1. C12H16OSe2 (space group P-1): r²SCAN+rVV10 energy above the convex hull 160 meV atom⁻¹, cohesive energy Ec 4.55 eV atom⁻¹, calculated density 1.91 g/cm³
2. Ba₂In₂O₅ (space group P2₁/c), in the Ba₂Bi₂O₅ lattice: HSE calculated direct gap Eg,dir 2.356 eV [experimental value: Ba2In2O5 (Ima2): optical gap = 2.94 eV (at an unstated temperature, by diffuse reflectance spectroscopy, on a polycrystal)]
3. Li₃ZnAl₂(103) surface (space group I4₁/amd): r²SCAN WF 2.96 eV
4. UMoO₆(001) surface (space group P2₁/c): r²SCAN γ_surf 0.39 J/m²
5. KAg₂SbSe₄ (space group I-42m): optB88-vdW density of electronic states g(E) within roughly 0.2 eV on either side of the Fermi level 0.021 states/eV per atom
6. Y₆Ir₅Ag (space group Immm): r²SCAN N(EF) including spin-orbit coupling 0.42 per eV per atom
7. V₂Zn₂Ga (space group Cmcm): r²SCAN V 3d partial density of states at the Fermi level per eV per V atom 0.73, Zn 3d partial density of states at the Fermi level per eV per Zn atom 0.006, Ga 4s partial density of states at the Fermi level per eV per Ga atom 0.004, Ga 4p partial density of states at the Fermi level per eV per Ga atom 0.13
8. Lu3GaC (space group Pm-3m): GGA-PBEsol compression modulus 94 GPa
9. NbCo₆Al₅ (space group Cmmm): HSE density of electronic states g(E) within roughly 0.4 eV on either side of the Fermi level 0.322 states/eV per atom, spin polarization ratio near the Fermi energy 6.02 %, maximum local spin moment 0.991 μB
10. Ru2Ge3 (space group P-4c2): derived from DFT (r²SCAN) band gap of the r2SCAN starting point for G0W0 0.45 eV
11. In₃SbTe₃ (space group Cm): HSE calculated electronic band gap 0.76 eV
12. Sr₂HoCu₂GaO₇ (space group Ima2): r²SCAN+U abs(CQ) for Cu 49.9 MHz, frequency of the uppermost Cu NQR line 24.9 MHz, zz component of the Ga electric-field-gradient tensor in its principal axis system -9.32 ×10²¹ V/m², asymmetry parameter η of the Ga EFG tensor 0.21, abs(CQ) for Ga 38.5 MHz, frequency of the uppermost Ga NQR line 19.4 MHz
13. Fe4Pt (space group I4/m): r²SCAN DOS(EF) 0.53 per eV per atom
14. Rb₂NiFeSe₄ (space group Fddd): r²SCAN average spin moment per Fe atom including induced moments 2 μB
15. CaIn₂Te₄ (space group I422): r²SCAN+rVV10 upper limit of the phonon spectrum 201 cm^-1, average phonon frequency ⟨ω⟩ 100 cm^-1, Debye characteristic temperature from the first moment of the phonon spectrum 191 K, largest frequency gap in the phonon band structure 0 cm^-1, zero-point vibrational energy (ZPVE) 18.5 meV atom⁻¹, constant-volume specific heat capacity at 298 K 0.219 J g⁻¹ K⁻¹
16. P42/mnm ZnF2(100) on Fm-3m CaO(100), fit 2: r²SCAN+rVV10 with HSE06 band edges band offset VBM(ZnF₂) − VBM(CaO) -3.34 eV, band offset CBM(ZnF₂) − CBM(CaO) -2.50 eV
17. InSbTe2 (space group P21/m): r²SCAN+rVV10 zz component of the In electric-field-gradient tensor in its principal axis system 4.33 ×10²¹ V/m², asymmetry parameter η of the In EFG tensor 0.04, abs(CQ) for In 80.8 MHz, frequency of the uppermost In NQR line 13.5 MHz, zz component of the Sb electric-field-gradient tensor in its principal axis system 8.30 ×10²¹ V/m², asymmetry parameter η of the Sb EFG tensor 0.06
18. CoNi₅ (space group P4/mmm): r²SCAN ρλ along the worst axis 8.41 ×10⁻¹⁶ Ω m², spin polarization of the current 46 %
19. K₃USn₂S₆ (space group C2/m): r²SCAN+rVV10 shifted to the HSE06 gap calculated absorption edge offset above Eg 0.24 eV, photon energy hν at the 10 per micron onset of direct absorption 2.34 eV, linear absorption coefficient (direct transitions, 589 nm) 5.4 per μm, photovoltaic efficiency limit of a 0.5 μm film from direct optical transitions 21.5 %
20. BaLaCoRuO₆ (space group I-4): GGA-PBEsol total magnetic moment per atom 0.59 μB per atom
21. Mg2SnGeAs4 (space group I-4): r²SCAN calculated density 4.289 g/cm³, average nearest-neighbor distance ⟨dNN⟩ 2.507 Å, lattice constant a 6.017 Å, unit cell dimension c 11.54 Å, average distance d_avg from Ge to the 4 nearest atoms 2.441 Å, average distance d_avg from Sn to the 4 nearest atoms 2.617 Å
22. Al₆MoWCo₄ (space group I4/mmm): r²SCAN lowest optical phonon frequency at Γ (imaginary shown as negative) 115.1 cm^-1
23. Ca₃Pd₇Ag₂ (space group R-3m): r²SCAN zz component of the Ag electric-field-gradient tensor in its principal axis system -11.0 ×10²¹ V/m², asymmetry parameter η of the Ag EFG tensor 0.00
24. orthorhombic GdFeO₃, for T = 300 K: r²SCAN+U frequency at which the normalised accumulated lattice thermal conductivity for 100 nm crystallites reaches 50% 75 cm^-1, frequency at which the normalised accumulated lattice thermal conductivity for 100 nm crystallites reaches 90% 286 cm^-1
25. Ra₂TeS (space group R-3m): r²SCAN+rVV10 mean atoms-in-molecules (AIM) charge on Ra 1.47 e, mean atoms-in-molecules (AIM) charge on Te -1.43 e, mean atoms-in-molecules (AIM) charge on S -1.51 e
26. Hf₃TiC₄ (space group Pm-3m): r²SCAN (remark: metallic, and in good metals electrons carry most of the heat) electronic thermal conductivity κe at room temperature estimated using the Wiedemann-Franz law 38 W/m·K, Pugh's ductility index (B/G) 1.28, longitudinal sound velocity 6.76 km/s, transverse sound velocity 4.18 km/s, Debye velocity 4.61 km/s, T_Debye 600 K, minimum lattice thermal conductivity 1.6 W/m·K
27. P-4m2 InGaSb₂ (100) [zincblende (110)]/P-43m Cu₃NbSe₄ (110) heterojunction: r²SCAN+rVV10 with HSE06 band edges band offset VBM(InGaSb₂) − VBM(Cu₃NbSe₄) 0.991 eV, band offset CBM(InGaSb₂) − CBM(Cu₃NbSe₄) -1.05 eV
28. Mg₄W₂O₉ (space group C2/c): r²SCAN+U stiffness coefficient c46 -8.6 GPa
29. Rb2CeBr4F2 (space group C2/m): r²SCAN+rVV10 E_f -2.49 eV atom⁻¹
30. Rb2PtTe2 (space group Immm): r²SCAN+rVV10 energy above the convex hull 0.0 meV atom⁻¹, cohesive energy Ec 3.50 eV atom⁻¹, calculated density 6.01 g/cm³, formation energy per atom including spin-orbit coupling -0.917 eV atom⁻¹
31. amorphous SiO₂/largely crystalline HfO₂ with a mixed oxide layer of 75% La and 25% Rb: r²SCAN with HSE06's opening (remark: a learned potential made the glass) calculated VBM-to-CBM gap of the slab 4.717 eV
32. BiInS₃ (space group Pnma), for T = 300 K: r²SCAN+rVV10 50% thermal conductivity accumulation frequency 30 cm^-1, 90% thermal conductivity accumulation frequency 102 cm^-1